With Boltzmann equation in r2SCAN, we obtain for orthorhombic MgGeN2 (space group Pna21) a relative coherence contribution to the lattice thermal conductivity at room temperature (BTE, r2SCAN) of 0.40 %, a κ_L,max/κ_L,min at room temperature (r2SCAN, BTE) of 1.08, a minimum over directions of the r2SCAN lattice thermal conductivity (LTC) at room temperature of 62.0 W/m·K, a mean relative spectral width of the phonon modes at room temperature from Boltzmann transport theory at the r²SCAN level of 0.41 % and an average lattice thermal conductivity at room temperature from the Boltzmann transport equation with r2SCAN of 65.40 W/m·K.
With r2SCAN+rVV10, we obtain for P-3m1 Sm2O2S(0001) on I-42d CuGaSe2(101) an interfacial work of separation of 0.516 J m-2, a minimum atom–atom distance between film and substrate of 1.92 angstrom and an interface dipole potential step ΔV of -0.816 eV.
With r2SCAN meta-GGA, we obtain for orthorhombic Sc5Hf3 (space group Pmm2, no. 25) a total spin mag. moment incl. SO coupling of 0.28 μB per formula unit.
With r2SCAN, of the electrons alone, at long wavelengths, we obtain for rhombohedral Sn3WO6 (space group R-3, no. 148) a Δn of 0.239 and a refractive index (RI) of 3.102.
Calculations on tetragonal Ca3Mg2Al (space group P4/mmm, no. 123) with r2SCAN meta-GGA yield a N(E_F) of 0.63 per eV per atom.
Calculations on CaB3O4(OH)3·H2O (space group P21) with r2SCAN meta-GGA yield a distance between the nearest hydrogen and oxygen atoms of 0.96 angstrom, a distance between the nearest boron and oxygen atoms of 1.36 angstrom and a distance between the nearest calcium and oxygen atoms of 2.39 angstrom.
Calculations on HP2-SiS2 with r2SCAN meta-GGA yield an elastic constant C46 of -5.1 GPa.
When BiCdSe2I (C2/m) is measured, the volume is 29.18 Å³/atom (293 K, diffraction). With r2SCAN+rVV10, we obtain for BiCdSe2I (space group C2/m) an average volume per atom of 29 Å3/atom.
With r2SCAN meta-GGA, we obtain for monoclinic Fe2Ni3Ir5 (space group C2/m, no. 12) (remark: metallic, and in good metals electrons carry most of the heat) a ratio of bulk to shear moduli (K/G) of 2.02, a P-wave velocity V_P of 5.28 km/s, a transverse elastic wave velocity v_t of 2.89 km/s, an average sound velocity of 3.22 km/s, a Debye temperature θ_D of 410 K and a glass limit of κ_lat of 1.1 W/m·K.
With r2SCAN meta-GGA, we obtain for tetragonal PtIrSi (space group P4/nmm, no. 129) (at the lattice parameters of PtNiSi) an out-of-plane (c-axis) ρλ product of 14.49 10⁻¹⁶ Ω m².
With r2SCAN+U+rVV10, we obtain for trigonal CsBiMnCl6 (space group P312, no. 149) a m_e* (DOS) of 1.1 m₀, a CB effective density of states at room temperature of 3.1e+19 cm^-3, a splitting between the lowest CB and the next like-spin CB of 0.22 eV, a ΔE from CBM to opposite-spin CBM of 0.06 eV, a hole eff. mass of 14 m₀ and a hole density-of-states effective mass of 9.9 m₀.
With r2SCAN meta-GGA, we obtain for tetragonal Ti2GaSb3 (space group P-4m2, no. 115) a bulk modulus K of 98 GPa.
With r2SCAN + SOC, we obtain for monoclinic MnNb(PO4)2 (space group P21/m, no. 11) an orbital moment μ_L of Nb for spins parallel to [1 0 −0.54] of -0.053 μB and an orbital moment μ_L of Nb for spins parallel to [1 0 0.45] of -0.017 μB.
With r2SCAN meta-GGA, we obtain for hexagonal Hf6GaAs2 (space group P-62m, no. 189) an unscreened intraband plasma energy of 2.40 eV, a lowest of the three principal unscreened plasma energies of 1.57 eV, a position of the lowest plasmon resonance of 18.38 eV, an opaque-surface solar absorptance α_sol of 45 %, a fraction of daylight transmitted by a 10-nm-thick film of 19 % and a hyperbolic spectral bandwidth Δ(ħω) of 0.00 eV.
With r2SCAN meta-GGA, we obtain for Zn4InAs3 (space group R-3m) an interband contribution to ε_2 at 3 eV of 29 and an interband contribution to ε_2 at 5 eV of 9.8.
With r2SCAN meta-GGA, we obtain for GaCrS3 (space group Pnma) (at 600 K) a grain-interior phonon thermal conductivity parallel to a at 100 nm grain size of 2.1 W/m·K, a single-grain lattice thermal conductivity κ_l (b axis, 100 nm grain) of 10 W/m·K and a phonon thermal conductivity in the c direction inside one 100 nm grain of 2.4 W/m·K.
Calculations on InAsSe (space group Pm) with r2SCAN+rVV10 yield a bulk modulus K of 23 GPa.
With r2SCAN with HSE06's shift, we obtain for amorphous Ta2O5-Bi2O3-HfO2 (34.7 mol% HfO2 and 18.2 mol% Bi2O3, balance Ta2O5) (remark: a learned potential made the glass) a theoretical optical band gap E_g from the Tauc plot of 4.325 eV and a refractive index at a wavelength of 633 nm of 2.191.
With SevenNet-l3i5 (machine-learned potential), we obtain for rhombohedral TaCoSi (space group R-3m, no. 166) a bulk modulus K of 170 GPa.
With r2SCAN+U, we obtain for Ca2FeAl2HSi4BO16 (space group P-1) an electric field gradient V_zz at B of -0.58 ×10²¹ V/m², an asymmetry parameter of the electric field gradient at B of 0.73, an absolute value of eQV_zz/h at the boron nucleus of 0.567 MHz and a maximum boron nuclear quadrupole resonance (NQR) frequency of 0.308 MHz.
With HSE06 hybrid DFT, we obtain for a substitutional Hf impurity at the Ti site in hexagonal Ti3Cr2Si3 (space group P63/mcm, no. 193) (1 out of 12) an average DOS within approximately ±0.4 eV of the Fermi level of 0.422 states/eV per atom.
With r2SCAN meta-GGA, we obtain for Sc2SnGe (space group P21/m) an average partial charge on scandium by Bader partitioning of 1.46 e, an average partial charge on tin by Bader partitioning of -1.31 e and an average partial charge on germanium by Bader partitioning of -1.61 e.
With r2SCAN+rVV10, we obtain for the rhombohedral MgWN2 (01-12) surface (space group R3m, no. 160) (remark: may be polar) a surface energy of 3.3 J m-2.
Calculations on Ti4GaGeN2 (space group P-6m2) with r2SCAN meta-GGA yield an average partial charge on titanium by Bader partitioning of 1.47 e, an average partial charge on gallium by Bader partitioning of -1.00 e, an average partial charge on germanium by Bader partitioning of -1.09 e and an average partial charge on nitrogen by Bader partitioning of -1.90 e.
With r2SCAN+rVV10 with HSE06 band edges, we obtain for the HfS2/ZrS3 vdW heterojunction a conduction band offset (HfS2 relative to ZrS3) of -0.214 eV.
With r2SCAN meta-GGA, we obtain for trigonal RbLiPbF6 (space group P312, no. 149) a formation energy from the elements of -2.6 eV/atom.
Calculations on tetragonal Ba10MgCd (space group I4/mmm, no. 139) with MACE-MPA-0 (machine-learned potential) yield a lowest optical phonon frequency at Γ (imaginary shown as negative) of 26.16 cm^-1.
Calculations on tetragonal Ti3Co2Rh (space group P4/mmm, no. 123) with r2SCAN meta-GGA yield a 400–700 nm absorption cross section per volume of a sphere in water in the small-particle limit of 8.7 μm²/μm³ and a 700–1350 nm absorption cross section per volume of a sphere in water in the small-particle limit of 6.3 μm²/μm³.
Calculations on the neutral Al vacancy (site 3 of 6) in trigonal Al3PSb2 (space group P3m1, no. 156) (36 atoms per supercell) with r2SCAN meta-GGA yield an average nearest-neighbor outward relaxation at the defect site of -0.229 angstrom and a maximum atomic displacement in the host lattice of 0.331 angstrom.
Calculations on a substitutional Ca impurity at the Pd site in trigonal PdTe2 (space group P-3m1, no. 164) (1 out of 9) with HSEsol yield an average DOS within approximately ±0.4 eV of the Fermi level of 0.382 states/eV per atom.
With r2SCAN meta-GGA, we obtain for tetragonal AcZn2PN4 (space group I-42m, no. 121) a lowest optical phonon frequency at Γ (imaginary shown as negative) of 146.7 cm^-1, a one-third of the trace of the high-frequency dielectric tensor of 6.116, a directionally averaged long-wavelength refractive index of 2.473 and a birefringence (n_e − n_o) of -0.102.
With r2SCAN+rVV10, we obtain for triclinic MnSc2O4(OH) (space group P1, no. 1) an average volume per atom of 11 Å3/atom.